First-principles data

crystal & symmetry & case & functional & remark & result & lab value \\
\hline
silver palladium zinc silicide Ag3PdZn2Si4 & C2 & - & PET-OMAD-S (machine-learned potential) & - & Debye temperature Θ_D from the average sound velocity 260.0 K & - \\
C10H11NO3S & P-1 & - & r2SCAN+rVV10 & - & NN C–H separation 1.08 Å; NN C–N separation 1.30 Å; NN C–O separation 1.31 Å; nearest-neighbour spacing d(C–C) 1.38 Å; NN O–S separation 1.44 Å & - \\
Ba2ZnN2 & I4/mmm & Pm on Ba's site & r2SCAN with HSE06 band edges & further charges may be stable; 4f levels left out & (1+/0) thermodynamic transition level above the valence band edge 1.26 eV; (1+/0) thermodynamic transition level below the conduction band edge 0.01 eV & - \\
CsGaS2-mC16 & - & gap: HSE06, wavelength: 589, thickness: 500 & r2SCAN with independent particles and HSE06's gap & - & spread of the absorption onset energy E_onset between polarisations 0.15 eV; α at λ = 589 nm 0.00 per μm; maximum theoretical power conversion efficiency (PCE) of a solar absorber layer 500 nm thick 0.0 %; electronic contribution to the relative permittivity at the independent-particle level 3.83; reciprocal dispersive power 23.2 & - \\
MnFe4 & I4/m & - & r2SCAN meta-GGA & - & elastic tensor component C11 249 GPa; elastic tensor component C12 71.4 GPa; elastic tensor component C13 121 GPa; elastic tensor component C33 198 GPa; elastic tensor component C44 95.3 GPa; elastic tensor component C66 54.0 GPa & - \\
In6N2P3As & P3m1 & - & r2SCAN meta-GGA & - & lowest zone-centre optic mode frequency (negative when imaginary) 29.75 cm-1 & - \\
Ca-Bi compound CaBi2 & Cmcm & - & DFT-LDA & - & formation energy from the elements -0.64 eV/atom & - \\
Ti-Co-Cu compound Ti2CoCu & Fm-3m & - & r2SCAN meta-GGA & - & free-carrier plasma frequency 3.89 eV; root-mean-square Fermi velocity 4.34 ×10⁵ m/s; resistivity–mean free path product (ρλ) 15.0 ×10⁻¹⁶ Ω m²; transport spin polarization P_t 83 % & - \\
sodium thallium fluoride Na4TlF5 & C2/m & - & r2SCAN shifted to the HSE06 gap & - & direct optical absorption onset E_onset at 1 μm⁻¹ 3.98 eV; theoretical onset–gap separation (E_onset − E_gap) 0.00 eV; direct optical absorption onset E_onset at 10 μm⁻¹ 3.98 eV; α_dir(589 nm) 0.00 per μm; η_max of an ideal 0.5 μm thick solar cell (direct transitions only) 0.0 % & - \\
ordered Sn0.25Si0.25Ge0.5 & R3m & (0001) in-plane biaxial strain of +3% & GAM & - & DOS within ~0.2 eV of E_F 0.072 states/eV per atom; strain energy E_s 16.59 meV atom⁻¹; mean in-plane stress σ_∥ (positive = tensile) 3.355 GPa & - \\
Bi3AsS6 & Cmc21 & holes & HSE06 + SOC & - & maximum power factor per unit relaxation time (PF/τ) at 300 K 20 ×10¹⁰ W/(m K² s); maximum power factor per unit relaxation time (PF/τ) at 600 K 28 ×10¹⁰ W/(m K² s); maximum power factor per unit relaxation time (PF/τ) at 900 K 32 ×10¹⁰ W/(m K² s) & - \\
Sr-Pt-Be compound SrPt2Be2 & Fddd & - & r2SCAN meta-GGA & - & partial DOS of Sr 4d states at E_F per eV and Sr atom 0.094; partial DOS of Pt 5d states at E_F per eV and Pt atom 0.034 & - \\
potassium lithium protactinium telluride KLiPaTe3 & Cmcm & - & r2SCAN+rVV10 shifted to the HSE06 gap & - & long-wavelength refractive index 2.38; optical dielectric constant 5.65; real refractive index (589 nm) 2.53; optical anisotropy Δn in the long-wavelength limit 0.184; birefringence at 589 nm 0.240; direct optical absorption onset E_onset at 1 μm⁻¹ 2.56 eV & - \\
2H-NbSe2 & P63/mmc & +1% uniaxial strain along [11-20] & vdW-DF3-opt1 & - & cell volume per atom 21.9 Å^3/atom & unstrained NbSe2 (P63/mmc): volume 21.44 Å³/atom (diffraction) \\
ordered Sn0.75Ge0.25S & Pm & - & r2SCAN+rVV10 & - & ratio of bulk to shear moduli (K/G) 1.43; longitudinal sound velocity 3.57 km/s; transverse sound velocity 2.15 km/s; average sound velocity 2.37 km/s; Debye temperature θ_D 246 K; amorphous limit of the lattice thermal conductivity 0.53 W m⁻¹ K⁻¹ & - \\
Bi2NiTeO8 & Cmmm & - & r2SCAN+U & - & Ni-site μ_spin magnitude (incl. SOC) 1.69 μ_B & - \\
CsCl(110) [Pm-3m]/NaF(100) [Fm-3m] & - & - & r2SCAN+rVV10 & - & interfacial work of separation 0.28 J/m^2; shortest nearest-neighbor distance across the interface 2.81 Å; interfacial dipole 0.25 eV & - \\
MgRuZn & Imma & - & r2SCAN meta-GGA & - & cell volume per atom 15.7 Å^3/atom & - \\
lithium rhodium sulfide LiRhS2 & P-3m1 & (10-10) slab, 9.3 Å thick layer & HSE06 hybrid DFT & - & E_vac − E_VBM 5.87 eV & - \\
nickel titanium telluride NiTi2Te4 & C2/m & - & r2SCAN meta-GGA & - & formation energy from the elements -0.65 eV/atom & - \\
berndtite (tin(IV) sulfide) & P-3m1 & - & PBE+D3 & - & C33 29.5 GPa; C44 11.3 GPa; C66 46.7 GPa & C33 39 GPa (2H (also labelled 1T), trigonal berndtite, single crystal, 295 K, rho*v_L^2 from time-domain Brillouin scattering velocity) \\
Cu2CdSnS4 & Pmn21 & In on Cd's site & DD-RSH-CAM & - & (1+/0) thermodynamic transition level above the valence band edge 1.55 eV; (1+/0) thermodynamic transition level below the conduction band edge 0.01 eV & - \\
α-PbO2-type germania & - & point defect S_O & r2SCAN with HSE06 band edges & further charges may be stable & ZPL position for hole capture by a center of charge 0 2.08 eV; lattice reorganization energy λ (h⁺ capture, initial q = 0) 0.93 eV; mean phonon energy ħω for hole capture at q = 0 58 meV; S (Huang–Rhys, lower bound) for h⁺ capture at q = 0 16.1; crossing-point barrier for nonradiative multiphonon hole capture by the center in charge state 0 0.35 eV; photoluminescence peak energy for radiative recombination of a valence-band hole with the defect in charge state 0 1.14 eV & - \\
zinc(II) oxide & P63mc & - & HSE06 hybrid DFT & - & lowest zone-centre optic mode frequency (negative when imaginary) 32.28 cm-1 & - \\
InGaZnO4 & P2/m & Zn on Ga's site next to interstitial H, an ordered alloy & PBE0 & - & (1+/0) thermodynamic transition level above the valence band edge 0.50 eV & - \\
ScAu2 & I4/mmm & - & HSE06, corrected for spin-orbit coupling & - & formation energy from the elements -0.87 eV/atom & formation enthalpy -250.2 kJ/mol (high-temperature direct synthesis calorimetry) \\
PtV4S8 & P63/mmc & - & r2SCAN meta-GGA & - & electronic DOS at the Fermi energy 0.40 per eV per atom & - \\
ordered WSe1.5S0.5 & P-6m2 & - & r2SCAN+rVV10 & - & energy above the convex hull 10 meV atom⁻¹; cohesive energy (E_coh) 5.34 eV/atom; density 8.81 g/cm3; formation energy per atom including spin-orbit coupling -0.655 eV/atom & - \\
lanthanum hafnium oxide La2HfO5 & C2/c & electron transport & r2SCAN + SOC & - & Seebeck coefficient (1e+18 cm⁻³ doping, 600 K) -574 μV/K; Seebeck coefficient (1e+19 cm⁻³ doping, 600 K) -377 μV/K; Seebeck coefficient (1e+20 cm⁻³ doping, 600 K) -190 μV/K; Seebeck coefficient (1e+21 cm⁻³ doping, 600 K) -57 μV/K & - \\
Bi3Ta4SbO16 & P2/c & - & r2SCAN meta-GGA & - & theoretical VBM–CBM gap 3.30 eV & - \\
SrAuIn2 & Cmcm & - & r2SCAN meta-GGA & - & cell volume per atom 25.5 Å^3/atom & - \\
barium silver gold antimonide Ba2AgAuSb2 & Pc & [100] axis strained by +1%, remaining dimensions unchanged & DFT (PBEsol) & - & lowest zone-centre optic mode frequency (negative when imaginary) 42.71 cm-1 & - \\